First-principles data

Ca2Ni3CuP4 [P-4m2, #115] by r2SCAN → volume per atom 14.6 Å^3/atom
NiSn3(PO4)4 [Pm, #6] by r²SCAN+U → volume per atom 12.6 Å^3/atom
cubic CdO2 by HSEsol → volume per atom 12.1 Å^3/atom
L12 UIr3 by r2SCAN → volume per atom 16.3 Å^3/atom; vs experiment: volume = 16.45 Å³/atom (diffraction)
A15 Mo3Al, +0.75% biaxial strain in the (111) plane by EAM (force field) → volume per atom 16.6 Å^3/atom
Na2CaUO4 [P2/m] by r²SCAN+U → volume per atom 14.3 Å^3/atom
SrBr2 [Pnma, #62] by LDA → volume per atom 31.7 Å^3/atom; vs experiment: volume = 37.65 Å³/atom (diffraction)
A-site-ordered spinel CuInCr4S8 by r2SCAN → volume per atom 18.2 Å^3/atom
Ce2CoIr3B4C2 [C222, #21] by r2SCAN → volume per atom 12.3 Å^3/atom
Al2TiO5 [C2/c, #15] by r2SCAN → volume per atom 9.4 Å^3/atom
Mo0.65Mn0.35Te2 [P63/mmc], random alloy by r²SCAN+rVV10 → volume per atom 26.1 Å^3/atom
β-AgAlO2 by r2SCAN → volume per atom 12.7 Å^3/atom; vs experiment: volume = 12.73 Å³/atom (diffraction)
LaAlSe2 [Pm, #6] by r2SCAN → volume per atom 24.9 Å^3/atom
FeGaO3 [R-3] by r²SCAN+U → volume per atom 10.0 Å^3/atom
Sc4Rh3Ir [I4/mmm] by r2SCAN → volume per atom 16.6 Å^3/atom
AlSb, -1% uniaxial strain along [111] by LDA → volume per atom 28.3 Å^3/atom; vs experiment: unstrained AlSb (F-43m): volume = 28.86 Å³/atom (diffraction)